First-principles data

Calculations on GaZn$_2$CuTe$_4$ (I$\bar{4}$2m) with DFT-HSE06 yield a calculated E$_g$ (direct) of 1.77 eV, a calculated E$_g$ (with SOC) of 1.51 eV and a calculated direct band gap with SOC of 1.51 eV.
With DFT-HSE06, we obtain for PuK$_2$I$_4$Cl$_2$ (C2/m) a calculated E$_g$ (direct) of 1.47 eV.
Calculations on Cs$_3$HF$_2$ (P$\bar{3}$m1) with r2SCAN+rVV10 yield a calculated E$_g$ (direct) of 3.77 eV.
With GW (G₀W₀@r2SCAN), we obtain for Au$_2$BaGeSe$_3$S (P1) a calculated E$_g$ (direct) of 1.63 eV, a Z$_{VBM}$ of 0.78, a quasi-particle pole strength at the conduction band bottom of 0.80 and a calculated E$_g$ (with SOC) of 1.57 eV.
Calculations on Ca$_4$O$_3$F$_2$ (C2/m) with DFT-HSE06 yield a calculated E$_g$ (direct) of 5.64 eV and a calculated E$_g$ (with SOC) of 5.64 eV.
With DFT-HSE06, we obtain for K4Na2BiSb (P-6m2) a calculated E$_g$ (direct) of 0.65 eV, a calculated E$_g$ (with SOC) of 0.16 eV and a calculated direct band gap with SOC of 0.16 eV.
Calculations on Rb$_3$BP$_2$ (C2/c) with DFT-HSE06 yield a calculated E$_g$ (direct) of 2.58 eV and a calculated E$_g$ (with SOC) of 2.42 eV.
Calculations on YTbNa$_2$Se$_4$ (P2/m) with r2SCAN+rVV10 (remark: 4f levels left out) yield a calculated E$_g$ (direct) of 2.18 eV.
Calculations on Pb$_2$BaIF$_5$ (P4/nmm) with DFT-HSE06 yield a calculated E$_g$ (direct) of 4.17 eV, a calculated E$_g$ (with SOC) of 3.43 eV and a calculated direct band gap with SOC of 3.61 eV.
Calculations on VPbO$_3$ (P4mm) with r2SCAN+U yield a calculated E$_g$ (direct) of 1.86 eV and a calculated E$_g$ (with SOC) of 1.63 eV.
With DFT-HSE06, we obtain for SrMnPoO6 (P312) a calculated E$_g$ (direct) of 3.18 eV and a calculated E$_g$ (with SOC) of 3.13 eV.
With DFT-HSE06, we obtain for KH2S4 (P1) a calculated E$_g$ (direct) of 2.73 eV and a calculated E$_g$ (with SOC) of 2.64 eV.
With DFT-r2SCAN, we obtain for CoLi$_5$N$_2$Br (P4/mmm) a calculated E$_g$ (direct) of 1.06 eV.
With DFT-HSE06, we obtain for CsSbH2Cl8 (P-1) a calculated E$_g$ (direct) of 3.56 eV, a calculated E$_g$ (with SOC) of 3.40 eV and a calculated direct band gap with SOC of 3.55 eV.
Calculations on Al2AsP (I-42d) with DFT-r2SCAN yield a calculated E$_g$ (direct) of 1.84 eV.
With DFT-HSE06, we obtain for BaCrS2 (P4/nmm) a calculated E$_g$ (direct) of 1.14 eV.
Calculations on Ni$_2$CdTl$_3$F$_9$ (P$\bar{3}$m1) with DFT-HSE06 yield a calculated E$_g$ (direct) of 4.80 eV and a calculated E$_g$ (with SOC) of 4.56 eV.
With DFT-r2SCAN, we obtain for CaNb10O18 (Pc) a calculated E$_g$ (direct) of 0.54 eV.
With DFT-HSE06, we obtain for WLi$_2$SiN$_4$ (I$\bar{4}$) a calculated E$_g$ (direct) of 3.89 eV and a calculated E$_g$ (with SOC) of 3.70 eV.
Calculations on Pr$_3$NaGe$_4$O$_{13}$ (P$\bar{1}$) with DFT-HSE06 (remark: 4f levels left out) yield a calculated E$_g$ (direct) of 5.28 eV.
Calculations on Ca10Al6Si13N30 (P1) with DFT-HSE06 yield a calculated E$_g$ (direct) of 3.06 eV and a calculated E$_g$ (with SOC) of 3.06 eV.
Calculations on TlGdSiSe4 (P21) with DFT-HSE06 yield a calculated E$_g$ (direct) of 2.83 eV and a calculated E$_g$ (with SOC) of 2.57 eV.
Calculations on Cd4Te3Se (I-42m) with DFT-HSE06 yield a calculated E$_g$ (direct) of 1.42 eV, a calculated E$_g$ (with SOC) of 1.17 eV, a density of 5.60 g/cm3 and a decomposition energy (negative if stable) of 7 meV atom⁻¹.
Calculations on NpAc$_2$Cs$_3$S$_6$ (C2/m) with DFT-HSE06 yield a calculated E$_g$ (direct) of 2.17 eV.
Calculations on LiK$_2$AsS$_4$ (Fddd) with DFT-HSE06 yield a calculated E$_g$ (direct) of 3.06 eV and a calculated E$_g$ (with SOC) of 3.03 eV.
With DFT-HSE06, we obtain for AlYSr$_2$O$_5$ (Imma) a calculated E$_g$ (direct) of 4.39 eV.
With DFT-HSE06, we obtain for NbDyEu$_2$O$_6$ (I4/m) (remark: 4f levels left out) a calculated E$_g$ (direct) of 1.83 eV.
Calculations on Li2CaMgGa2N4 (Pc) with HSEsol yield a calculated E$_g$ (direct) of 3.40 eV, a density of 4.24 g/cm3 and a decomposition energy (negative if stable) of 42 meV atom⁻¹.
Calculations on BeZn$_3$Te$_4$ (P$\bar{4}$3m) with HSEsol yield a calculated E$_g$ (direct) of 2.73 eV, a calculated E$_g$ (with SOC) of 2.40 eV, a density of 5.63 g/cm3 and a decomposition energy (negative if stable) of 14 meV atom⁻¹.
Calculations on Pa2Se4I (Ima2) with DFT-HSE06 yield a calculated E$_g$ (direct) of 1.35 eV.
With r2SCAN+rVV10, we obtain for Sb$_2$Se$_2$BrCl (P3m1) a calculated E$_g$ (direct) of 1.04 eV and a calculated E$_g$ (with SOC) of 0.87 eV.
Calculations on monoclinic NaSbS2 (C2/c) (on the r2SCAN structure) with HLE17 yield a calculated E$_g$ (direct) of 1.66 eV. In the lab, NaSbS2 (alloy, Fm-3m) shows a smallest direct gap of 2.0 eV (film, optical absorption).